According to r2SCAN+U, CuMn2O5 [P-1] has a crystal density of 5.23 g/cc and an energy above the convex hull of competing phases of 22 meV/atom.
According to PBEsol, Hf2VCN2 [P3m1] has a second-order elastic constant C33 of 467.9 GPa, a second-order elastic constant C44 of 202.9 GPa, a directionally averaged bare plasma frequency of 4.526 eV, a basal-plane Drude plasma energy ħω_p of 4.856 eV, an intraband plasma energy for polarisation parallel to the c axis of 3.780 eV and a mean ρ0 × λ over crystal directions of 11.57 10⁻¹⁶ Ω m².
According to r2SCAN, Cs2Au2SnS4 [Fddd] has a cell volume per atom of 31.2 Å^3/atom. In experiments on it, the volume is 29.98 Å³/atom (diffraction).
At the isotropic Eliashberg theory in PBEsol level, TiNb2Mo [F-43m] shows a superconducting Tc within the isotropic approximation to Eliashberg theory of 15.3 K.
According to PBE, YRh2Si2 [Fmmm] (no spin) has a crystal density of 6.72 g/cc, a cohesive energy per atom of 5.87 eV atom⁻¹ and a DOS at EF of 0.24 per eV per atom.
According to r2SCAN, Sr2MgWO6 [I4/m] has a calculated Kane parameter Ep for the transition across the lowest direct bandgap of 0.00 eV.
According to Stillinger-Weber (force field), cubic CdSe [F-43m] (at 4 GPa) has a cell volume per atom of 25.9 Å^3/atom. Experimentally, CdSe (P63mc) at ambient pressure has a volume of 28.05 Å³/atom (diffraction).
According to r2SCAN, zincblende MnSe [F-43m] has a crystal density of 4.46 g/cc, an energy above the convex hull of competing phases of -204 meV/atom and a cohesive energy per atom of 3.82 eV atom⁻¹. When MnSe (Fm-3m) is measured, the density is 5.59 g/cm³ and the cohesive energy is 680 kJ/mol (heats of formation).
According to r2SCAN, β-LiAl [Fd-3m] has a cell volume per atom of 15.9 Å^3/atom.
According to GFN1-xTB (tight binding), cubic BAs (at 16 GPa) has a cell volume per atom of 12.0 Å^3/atom. When BAs (F-43m) at ambient pressure is measured, the volume is 13.63 Å³/atom (diffraction).
According to r2SCAN+rVV10, Zr(OH)2F2·5H2O [P-1] has a cell volume per atom of 8.2 Å^3/atom.
According to PBE, TiTaCu2 [Fm-3m] (on the lattice of TiTaMo2) has a density of states N(E) averaged over approximately EF ± 0.2 eV of 1.260 states/eV per atom and an average electron speed at the Fermi level of 1.888 10⁵ m/s.
According to HSE06, RbTl2InF6 [R-3] has a calculated Eg^dir of 5.62 eV, a crystal density of 5.82 g/cc and an energy above the convex hull of competing phases of 0 meV/atom.
According to r2SCAN+rVV10, VO2F [C2] has a crystal density of 3.53 g/cc, an energy above the convex hull of competing phases of 62 meV/atom and a cohesive energy per atom of 5.49 eV atom⁻¹.
According to PBE, Na2Nb3B10 [P6/mmm] has a bulk modulus B0 of 154 GPa.
According to LDA, ordered Sc0.5Ga0.5N [R-3m] has a Hill shear modulus of 133.7 GPa, a modulus of elasticity (Hill average) of 339.4 GPa, a second-order elastic constant C11 of 478.7 GPa, a second-order elastic constant C12 of 148.9 GPa and a second-order elastic constant C13 of 124.9 GPa.
According to r2SCAN, CeRh4B4 [P4_2/nmc] has a bulk modulus B0 of 243 GPa.
According to r2SCAN+rVV10, Cs2Al2O3(O2) [C2/m] has a crystal density of 4.35 g/cc, an energy above the convex hull of competing phases of 85 meV/atom and a cohesive energy per atom of 5.04 eV atom⁻¹.
At the HSE06 level, LiYMgAs2 [P3m1] shows a formation energy per atom of -1.19 eV atom⁻¹.
According to HSE06, ZrV2O7 [Pa-3] (remark: without LO-TO splitting) has a highest phonon wavenumber at q = 0 (without LO–TO splitting) of 1072 1/cm. Experimentally, ZrV2O7 (Pa-3) has a highest zone-centre phonon of 1023 cm⁻¹ (powder, 295 K, Raman).
At the AM05 level, body-centered cubic Nb shows a calculated E_gap of 0.00 eV. In the lab, it shows a band gap of 0 eV (a metal, no gap).
According to r2SCAN+U, Mg2MnO3 [P2/c] has a crystal density of 4.25 g/cc.
According to PBE+D4, CdCl2 [R-3m] (+1.6% uniaxial strain along [11-20]) has a min. optical phonon freq. at Γ (imag. as negative) of 124.8 1/cm.
At the r2SCAN+rVV10 level, HI [P-42_1c] shows a crystal density of 3.75 g/cc and a cohesive energy per atom of 1.88 eV atom⁻¹. Measurements on HI (phase not stated) find a density of 3.58 g/cm³ (corrected to 0 K).
At the PBEsol level, LiAgGe [P63mc] (on the lattice of LiGaGe) shows a density of states N(E) averaged over approximately EF ± 0.2 eV of 0.369 states/eV per atom, a directionally averaged bare plasma frequency of 6.849 eV, a basal-plane Drude plasma energy ħω_p of 6.737 eV, an intraband plasma energy for polarisation parallel to the c axis of 7.067 eV, a mean ρ0 × λ over crystal directions of 9.559 10⁻¹⁶ Ω m² and a product of resistivity and electron mean free path in the ab plane of 9.975 10⁻¹⁶ Ω m².
According to PBEsol, TaWMoAs3 [P3m1] has a bulk modulus B0 of 201 GPa.
According to rev-vdW-DF2, Hf2NbC2N [I4mm] has a density of states N(E) averaged over approximately EF ± 0.2 eV of 0.283 states/eV per atom.
At the PBE level, Heusler Ru2NbSn shows a formation energy per atom of -0.21 eV atom⁻¹.
At the r2SCAN+rVV10 level, PtI2 [C2/m] shows a cell volume per atom of 33.6 Å^3/atom.
According to r2SCAN, RaBaSn2O6 [P4/mmm] has an average electron effective mass of 0.18 mₑ.
According to PBEsol, RuNi2Ge [Fm-3m] has a density of states N(E) averaged over approximately EF ± 0.2 eV of 1.250 states/eV per atom and an average electron speed at the Fermi level of 1.735 10⁵ m/s.
According to r2SCAN+rVV10, LaYON [R3m] has a formation energy per atom of -2.56 eV atom⁻¹.